DFT results

According to DFT-r2SCAN, HfZrAgAu (P4mm) has an elastic constant (C11) of 182 GPa, an elastic constant (C12) of 109 GPa, an elastic constant (C13) of 109 GPa, an elastic constant (C33) of 183 GPa, an elastic constant (C44) of 78.5 GPa and an elastic constant (C66) of 82.5 GPa.
According to DFT-r2SCAN, monoclinic Bi1 Gd1 O4 (C2/c, #15) (temp. 300 K) has a median free path (heat carriers) of 27 nm, a median speed (heat carriers) of 2.4 km/s and a median lifetime (heat carriers) of 10 ps.
In the lab, BTaO4 (I41/amd) shows a = 6.213, c = 5.486 Å (diffraction) and a density of 7.86 g/cm³ (behierite). At the DFT-r2SCAN level, zircon-type BTaO$_4$ shows a lattice constant a of 6.229 Å, a lattice constant c of 5.497 Å, a density of 7.965 g/cm³ and a mean distance to the nearest neighbour of 1.567 Å.
At the OFR2 level, HfTaSi2 (P4/mmm) (on the lattice of HfTaAl2) shows a calculated band gap of 0.00 eV.
At the DFT-r2SCAN level, Hf3GeO8 (P-43m) shows an electronic permittivity of 4.58, an ionic permittivity of 15.1, a refractive index of 2.14, a birefringence of 0.000, a reflectance below the gap of 0.132 and an electronic polarisability of 16.6 Å³ per formula unit.
According to r²SCAN+rVV10, glassy Hf$_{0.57}$Al$_{0.43}$O$_{1.25}$N$_{0.35}$ (remark: a learned potential made the glass) has a harmonic heat capacity (500 K) of 0.409 J/(g K) and a harmonic heat capacity (600 K) of 0.426 J/(g K).
According to r²SCAN+U+rVV10, NaW2O2Br6 (Imm2) has a plasma frequency of 1.82 eV, a rms Fermi velocity of 5.68 ×10⁵ m/s, a resistivity times mean free path of 91.1 ×10⁻¹⁶ Ω m², a lowest plasma frequency of 0.05 eV, a highest plasma frequency of 3.15 eV and a resistivity times mean free path along best axis of 30.4 ×10⁻¹⁶ Ω m².
According to DFT-r2SCAN, Mn3Al5 (P4/mmm) has a largest atomic moment of 3.05 μB, a magnetisation of 0.00 T, a size of the spin polarisation at Fermi level of 0.00 % and a lead of parallel spins over the best other order of -19 meV per magnetic atom.
At the r²SCAN+U level, monoclinic RbVF$_4$·2H$_2$O (C2/c, #15) shows an electrons per atom (filled shells, H 1s) of 0.3, a band centre from the valence band top (filled shells, H 1s) of -8.65 eV, an electrons per atom (filled shells, F 2p) of 5.7 and a band centre from the valence band top (filled shells, F 2p) of -4.47 eV.
According to r²SCAN+rVV10, cubic Cu1 Te8 Zr4 (F-43m, #216) has a wavelength (dip in reflectance) of 470 nm and a reflectance (dip in reflectance) of 24 %.
At the DFT-r2SCAN level, LiCaMgAlS4 (Pc) shows an electronic permittivity of 3.84, a lowest optical vibration at Γ of 75 cm⁻¹, a highest vibration at Γ, with the longitudinal shift of 503 cm⁻¹ and a mean frequency of the polar vibrations of 241 cm⁻¹.
According to DFT-r2SCAN, rhombohedral Ir1 K2 O7 Sm2 (R-3c, #167) has a nearest neighbours (Ir–O) of 1.93 Å, a nearest neighbours (Sm–O) of 2.23 Å and a nearest neighbours (K–O) of 2.65 Å.
At the DFT-r2SCAN level, CaAsP (Pm) (at 300 K) shows a frequency below which heat is carried (50%) of 60 cm-1 and a frequency below which heat is carried (90%) of 144 cm-1.
According to r²SCAN-L, monoclinic Cd2 Pb1 Se4 Sn1 (C2, #5) (remark: doubtful: it includes the strain energy of another functional's geometry) has an energy relative to the Pmmm order of -25.62 meV/atom.
At the DFT-r2SCAN level, full-Heusler Co$_2$MnSn shows a nearest neighbours (Co–Mn) of 2.58 Å and a nearest neighbours (Co–Sn) of 2.58 Å.
According to DFT-r2SCAN, the O 1s core level of BiNbO4 (Pnna) (reference: IrO2, in space group 136) has a binding energy from the valence band top of 527.83 eV, a binding energy shift of -2.17 eV, an initial state part of the shift of -3.23 eV and a screening part of the shift of 1.06 eV.
At the DFT-HSE06 level, monoclinic Ca1 O8 P2 Rb3 (C2/m, #12) shows a sizes of the largest moments within atomic spheres (O) of 0.29 μB.
According to r²SCAN+rVV10, Cs2PdI2Br4 (I4/mmm) (at 300 K) has a frequency below which heat is carried in 100 nm grains (50%) of 28 cm-1 and a frequency below which heat is carried in 100 nm grains (90%) of 57 cm-1.
At the r²SCAN+rVV10 level, a vertical PbI$_2$/In2Se3-down heterostructure of monolayers shows a binding energy of 9.61 meV/Å² and a spacing of 3.652 Å.
At the DFT-r2SCAN level, orthorhombic Ca2 Ni1 Pd1 Zn1 (Imm2, #44) (+3% (001) biaxial strain, out-of-plane dimension fixed) shows a lowest optical phonon at the zone centre (negative if imaginary) of 97.65 cm⁻¹.
As measured, CaSe (Fm-3m) has a density of 3.77 g/cm³ (B1) and a cohesive energy of 191 kcal/mol (298 K). According to DFT-r2SCAN, rock-salt calcium selenide has a density of 3.78 g/cm³, an energy above competing phases of -388 meV/atom and a cohesive energy of 4.63 eV/atom.
According to DFT-r2SCAN, monoclinic Li1 O2 Rb1 (C2/m, #12) has an electron self-trapping energy of 2.23 eV and a depth of the self-trapped electron's level of 3.73 eV.
At the DFT-r2SCAN level, monoclinic Ba3 Ir2 O9 Sr1 (C2/c, #15) shows a mean phonon frequency of 278 cm-1, a Debye temperature of the mean phonon frequency of 534 K, a widest phonon gap of 120 cm-1, a zero point energy of 51.8 meV/atom and an isochoric specific heat at 298 K of 0.302 J/(g K).
At the r²SCAN+rVV10 level, tetragonal Br2 I3 K3 Na2 (I4/mmm, #139) shows a hole mass (in the ab plane) of 2.2 m_e.